Calculated properties

Task: estimate the PBEsol+DMFT result for eta-Fe2C.
Answer: coefficient of the T-linear term in the electronic heat capacity 39.90 mJ/(mol K²)

Q: What does PBEsol+DMFT give for TiSi (Cmcm)?
A: The coefficient of the T-linear term in the electronic heat capacity is 1.820 mJ/(mol K²).

Q: What does PBEsol+DMFT give for Ta2TiO6 (C2/m) (C2/m atomic arrangement with 33% mixed pairs)?
A: The coefficient of the T-linear term in the electronic heat capacity is 16.416 mJ/(mol K²).

Task: estimate the PBEsol+DMFT result for a (0001) slab of Rh2Al3 (P-3m1) (thickness t = 10.2 Å).
Answer: coefficient of the T-linear term in the electronic heat capacity 5.805 mJ/(mol K²)

Task: estimate the PBEsol+DMFT result for Sc3Ti2N4 (R-3m) (lattice parameters set to Sc3Zr2N4 values).
Answer: coefficient of the T-linear term in the electronic heat capacity 10.368 mJ/(mol K²)

Task: estimate the PBEsol+DMFT result for Sc2TiZnN (P4/mmm).
Answer: coefficient of the T-linear term in the electronic heat capacity 6.375 mJ/(mol K²)

Task: estimate the PBEsol+DMFT result for Mn3AgAl4 (Pmmm).
Answer: coefficient of the T-linear term in the electronic heat capacity 106.00 mJ/(mol K²)

Q: What does PBEsol+DMFT give for Co2PdSe4 (C2/m)?
A: The coefficient of the T-linear term in the electronic heat capacity is 13.321 mJ/(mol K²).

Q: What does PBEsol+DMFT give for TaNb2WSe8 (P-6m2)?
A: The coefficient of the T-linear term in the electronic heat capacity is 23.26 mJ/(mol K²).

Q: What does PBEsol+DMFT give for NiSn (P63/mmc)?
A: The coefficient of the T-linear term in the electronic heat capacity is 2.948 mJ/(mol K²).

Q: What does PBEsol+DMFT give for NiSi (P4/nmm)?
A: The coefficient of the T-linear term in the electronic heat capacity is 1.434 mJ/(mol K²).
When NiSi (Pnma) is measured, the Sommerfeld coefficient is 1.73 mJ/(mol K²).

Q: What does PBEsol+DMFT give for Hf2VS6 (R-3) ((0001) in-plane biaxial strain of +3%, no out-of-plane cell relaxation)?
A: The coefficient of the T-linear term in the electronic heat capacity is 56.754 mJ/(mol K²).